Computed values

## hexagonal CsGdO2 [P63/mmc, #194], +4.5% biaxial strain parallel to (0001)
PBEsol results
average volume per atom: 19.8 Å^3/atom

## cubic Cs2TlAlCl6 [Fm-3m, #225], -0.75% biaxial strain parallel to (111)
PET-OMat-S+D3(BJ) (machine-learned potential) results
average volume per atom: 30.9 Å^3/atom

## monoclinic YHSe2 [P21/m, #11]
r2SCAN+D3(BJ) results
average volume per atom: 24.0 Å^3/atom

## Cr3C2 [Cmcm]
r2SCAN results
average volume per atom: 8.8 Å^3/atom
expt.: Cr3C2 (Pnma): volume 8.98 Å³/atom (diffraction)

## ScFeGe3 [Pbcm]
r2SCAN results
average volume per atom: 16.8 Å^3/atom

## orthorhombic ordered Ba0.75Sr0.25O [Cmmm, #65]
HSE06 results
average volume per atom: 20.1 Å^3/atom

## WF5 [C2/c]
rVV10 results
average volume per atom: 13.9 Å^3/atom

## tetragonal BaPbSn2O6 [P4/mmm, #123]
PBEsol results
average volume per atom: 13.8 Å^3/atom

## orthorhombic SrTaS3 [Pnma, #62]
r2SCAN results
average volume per atom: 21.2 Å^3/atom

## hexagonal BaAl2Sn3 [P6/mmm, #191]
PBEsol results
remark: doubtful: it relaxed to a cell whose proportions differ from the given one's by over 8%
average volume per atom: 27.4 Å^3/atom

## CeGdO2S [P3m1]
r2SCAN results
average volume per atom: 18.1 Å^3/atom

## tetragonal TbYV2O8 [I-4m2, #119]
r2SCAN results
average volume per atom: 13.4 Å^3/atom

## trigonal AgCu3Ga2 [P3m1, #156]
SCAN results
average volume per atom: 13.7 Å^3/atom

## HfCr2 [Fd-3m]
PBEsol results
average volume per atom: 14.3 Å^3/atom

## NdNiB5O10 [P21/c]
r2SCAN+U results
average volume per atom: 9.1 Å^3/atom
expt.: volume 9.06 Å³/atom (diffraction)

## monoclinic TlLaP2S6 [P21/c, #14]
r2SCAN+rVV10 results
average volume per atom: 24.1 Å^3/atom

## tetragonal Lu2NBi [P4/nmm, #129]
SOGGA11 results
average volume per atom: 22.4 Å^3/atom

## monoclinic ordered NbW2.5Mo2.5 [C2/m, #12]
r2SCAN results
average volume per atom: 16.1 Å^3/atom

## Pt2GaSi [P21/m]
r2SCAN results
average volume per atom: 15.5 Å^3/atom

## orthorhombic Sr5Si2As6 [Pbam, #55]
r2SCAN+rVV10 results
average volume per atom: 26.8 Å^3/atom

## monoclinic NbTe3 [P21/m, #11]
optB86b-vdW results
average volume per atom: 27.1 Å^3/atom

## tetragonal Na2SrMgBi2 [P-4m2, #115]
HSE06 results
average volume per atom: 34.8 Å^3/atom

## orthorhombic MgYZn4 [Immm, #71]
rev-vdW-DF2 results
average volume per atom: 18.9 Å^3/atom

## 2H-Si, +1.5% biaxial strain parallel to (0001)
LDA results
average volume per atom: 20.1 Å^3/atom
expt.: unstrained Si (Fd-3m): volume 20.02 Å³/atom (298 K, diffraction)